{"compound": "SnSiO4", "space_group": "Pmn21", "method": "PBEsol", "cell volume per atom [Å³/atom]": 10}
{"compound": "silver metasilicate", "space_group": "P2_1/c", "measured": "Ag2SiO3 (P212121): volume 13.35 Å³/atom (diffraction)", "method": "r2SCAN", "cell volume per atom [Å³/atom]": 14}
{"compound": "Nb3Mo5", "space_group": "Amm2", "method": "HSE06", "cell volume per atom [Å³/atom]": 16}
{"compound": "CrNi15Sn4", "space_group": "P4/mmm", "method": "r2SCAN", "cell volume per atom [Å³/atom]": 12}
{"compound": "SrCa2", "space_group": "Cmcm", "method": "r2SCAN", "cell volume per atom [Å³/atom]": 47}
{"compound": "LiAgMoO4", "space_group": "I-4", "method": "BEEF-vdW", "cell volume per atom [Å³/atom]": 17}
{"compound": "beta-platinum(II) iodide", "method": "r2SCAN+rVV10", "cell volume per atom [Å³/atom]": 32}
{"compound": "Ti2MoAlC2", "space_group": "P6_3mc", "method": "MS1", "cell volume per atom [Å³/atom]": 12}
{"compound": "CsBiZnF6", "space_group": "P-31c", "method": "r2SCAN", "cell volume per atom [Å³/atom]": 21}
{"compound": "CrCo3", "space_group": "Pm-3m", "method": "MEAM (force field)", "cell volume per atom [Å³/atom]": 11}
{"compound": "Si4CSn2Ge", "space_group": "P1", "method": "r2SCAN", "cell volume per atom [Å³/atom]": 20}
{"compound": "Nb2NiS6", "space_group": "C2/m", "method": "r2SCAN+rVV10", "cell volume per atom [Å³/atom]": 19}